Calculated properties

r2SCAN+rVV10 run on GeAs2S (Pmn21) finished: crystallographic density D_x = 4.72 g/cc, ΔE vs. competing phases = 53 meV atom⁻¹, crystal binding energy relative to isolated atoms = 3.45 eV per atom
GGA-PBE run on Ta3V2Si3C (P63/mcm) finished: crystallographic density D_x = 10.10 g/cc, ΔE vs. competing phases = -62 meV atom⁻¹, crystal binding energy relative to isolated atoms = 6.95 eV per atom, density of states at the Fermi level = 0.55 per eV per atom
r2SCAN+rVV10 run on YH3 (P63/mmc) finished: crystallographic density D_x = 4.00 g/cc, ΔE vs. competing phases = 9 meV atom⁻¹, crystal binding energy relative to isolated atoms = 3.57 eV per atom, density of states at the Fermi level = 0.02 per eV per atom [experimental value: YH3 (hexagonal, P-3c1): density 3.946 g/cm³]
r2SCAN+rVV10 run on tetragonal zirconium silicon selenide (P4/nmm) finished: crystallographic density D_x = 5.91 g/cc, ΔE vs. competing phases = -110 meV atom⁻¹, crystal binding energy relative to isolated atoms = 5.74 eV per atom, density of states at the Fermi level = 0.09 per eV per atom [experimental value: density 5.98 g/cm³ (tetragonal, X-ray density)]
r²SCAN run on orthorhombic NSeTa (Pmmn) finished: crystallographic density D_x = 7.81 g/cc, ΔE vs. competing phases = -13 meV atom⁻¹
GGA-PBEsol run on rhombohedral RbS2Y (R-3m) finished: crystallographic density D_x = 3.752 g/cc, mean distance to the closest neighbouring atom = 2.876 angstrom, lattice parameter a = 4.017 angstrom, length of lattice vector c = 22.66 angstrom, avg. NN distance at the Rb site (6 neighbors) = 3.275 angstrom [experimental value: a = 4.044 Å (X-ray diffraction)]
r²SCAN run on Hf2SnN MAX phase (P63/mmc) finished: crystallographic density D_x = 12.23 g/cc, ΔE vs. competing phases = 69 meV atom⁻¹, density of states at the Fermi level = 0.39 per eV per atom
r²SCAN run on tetragonal GeMn3N (I4/mcm) finished: crystallographic density D_x = 6.66 g/cc, ΔE vs. competing phases = 9 meV atom⁻¹, crystal binding energy relative to isolated atoms = 4.06 eV per atom, density of states at the Fermi level = 0.39 per eV per atom
r²SCAN run on tetragonal N4NbV3 (P4/mmm) finished: crystallographic density D_x = 6.767 g/cc, mean distance to the closest neighbouring atom = 2.030 angstrom, lattice parameter a = 2.977 angstrom, length of lattice vector c = 8.355 angstrom, avg. NN distance at the V site (6 neighbors) = 2.094 angstrom
r2SCAN+rVV10 run on HgICl (I212121) finished: crystallographic density D_x = 5.87 g/cc, crystal binding energy relative to isolated atoms = 1.72 eV per atom
r2SCAN+rVV10 run on Cs3TlBr6 (R-3c) finished: crystallographic density D_x = 4.71 g/cc, ΔE vs. competing phases = 65 meV atom⁻¹, crystal binding energy relative to isolated atoms = 2.82 eV per atom
GGA-PBEsol run on rhombohedral Mg2NbO6Sc (R3) finished: crystallographic density D_x = 4.29 g/cc
GGA-PBE run on hexagonal BaPZn (P63/mmc) finished: crystallographic density D_x = 5.21 g/cc, ΔE vs. competing phases = 91 meV atom⁻¹, crystal binding energy relative to isolated atoms = 2.86 eV per atom, density of states at the Fermi level = 0.63 per eV per atom
r2SCAN+U run on tetragonal CrF3Rb perovskite finished: crystallographic density D_x = 4.21 g/cc
r2SCAN+U run on monoclinic Fe2Li5Ni2O10 (C2) finished: crystallographic density D_x = 4.19 g/cc, ΔE vs. competing phases = 63 meV atom⁻¹
GGA-PBE run on monoclinic O5Sr2Te (C2/m) finished: crystallographic density D_x = 5.56 g/cc, crystal binding energy relative to isolated atoms = 4.73 eV per atom
r2SCAN+rVV10 run on orthorhombic CrLi2O2 (Immm) finished: crystallographic density D_x = 3.29 g/cc, crystal binding energy relative to isolated atoms = 4.58 eV per atom
r2SCAN+rVV10 run on monoclinic Br8ReTc (Pc) finished: crystallographic density D_x = 5.41 g/cc, ΔE vs. competing phases = 13 meV atom⁻¹, crystal binding energy relative to isolated atoms = 3.12 eV per atom
GGA-PBE run on Co3Si (P63/mmc) finished: crystallographic density D_x = 8.12 g/cc, ΔE vs. competing phases = 68 meV atom⁻¹, crystal binding energy relative to isolated atoms = 5.17 eV per atom, density of states at the Fermi level = 1.18 per eV per atom
r²SCAN run on cubic Be2LiPd (F-43m) finished: crystallographic density D_x = 5.17 g/cc, crystal binding energy relative to isolated atoms = 3.49 eV per atom, density of states at the Fermi level = 0.287 per eV per atom
r2SCAN+U run on CaMn2F6 (P-3m1) finished: crystallographic density D_x = 4.01 g/cc, ΔE vs. competing phases = 27 meV atom⁻¹
r²SCAN run on orthorhombic CaPdZn (Pnma) finished: crystallographic density D_x = 5.88 g/cc, ΔE vs. competing phases = -17 meV atom⁻¹, crystal binding energy relative to isolated atoms = 3.19 eV per atom, density of states at the Fermi level = 0.37 per eV per atom
r2SCAN+rVV10 run on rhombohedral CClS3Tl3 (R3m) finished: crystallographic density D_x = 6.27 g/cc, ΔE vs. competing phases = 104 meV atom⁻¹, crystal binding energy relative to isolated atoms = 3.53 eV per atom
r2SCAN+rVV10 run on hexagonal MoN2Sc (P63/mmc) finished: crystallographic density D_x = 6.75 g/cc, ΔE vs. competing phases = 125 meV atom⁻¹, crystal binding energy relative to isolated atoms = 6.26 eV per atom, density of states at the Fermi level = 0.76 per eV per atom
r²SCAN run on elpasolite Cs2NaLaCl6 (Fm-3m) finished: crystallographic density D_x = 3.19 g/cc, ΔE vs. competing phases = 11 meV atom⁻¹, crystal binding energy relative to isolated atoms = 3.89 eV per atom [experimental value: Cs2NaLaCl6 (elpasolite, Fm-3m): density 3.26 g/cm³ (single crystal, Ce-doped)]
r²SCAN run on orthorhombic CsGaO2 (Pbca) finished: crystallographic density D_x = 5.48 g/cc, ΔE vs. competing phases = 12 meV atom⁻¹, crystal binding energy relative to isolated atoms = 4.28 eV per atom
r2SCAN+rVV10 run on tetragonal GeInLiS4 (I-4) finished: crystallographic density D_x = 3.43 g/cc, ΔE vs. competing phases = 6 meV atom⁻¹, crystal binding energy relative to isolated atoms = 3.76 eV per atom
r²SCAN run on orthorhombic FeGeLi (Cmcm), ISPIN = 1 finished: crystallographic density D_x = 6.25 g/cc, crystal binding energy relative to isolated atoms = 3.24 eV per atom, density of states at the Fermi level = 0.468 per eV per atom
GGA-PBEsol run on trigonal copper dialuminide (P-3m1) finished: crystallographic density D_x = 4.540 g/cc, mean distance to the closest neighbouring atom = 2.543 angstrom, lattice parameter a = 2.843 angstrom, length of lattice vector c = 6.141 angstrom, avg. NN distance at the Cu site (6 neighbors) = 2.543 angstrom [experimental value: CuAl2 (θ, I4/mcm): density 4.36 g/cm³]
r²SCAN run on hexagonal diamond Sn (P63/mmc) finished: crystallographic density D_x = 5.577 g/cc, mean distance to the closest neighbouring atom = 2.839 angstrom, lattice parameter a = 4.628 angstrom, length of lattice vector c = 7.622 angstrom, avg. NN distance at the Sn site (4 neighbors) = 2.842 angstrom [experimental value: Sn (white tin, I41/amd): density 7.3 g/cm³ (293 K)]
r²SCAN run on cubic AlPtZn (F-43m) finished: crystallographic density D_x = 9.32 g/cc, ΔE vs. competing phases = 117 meV atom⁻¹, crystal binding energy relative to isolated atoms = 4.26 eV per atom, density of states at the Fermi level = 0.38 per eV per atom
GGA-PBE run on orthorhombic Fe2ScSi3Ti2 (Cmcm) finished: crystallographic density D_x = 4.84 g/cc, ΔE vs. competing phases = 74 meV atom⁻¹, crystal binding energy relative to isolated atoms = 5.46 eV per atom, density of states at the Fermi level = 0.90 per eV per atom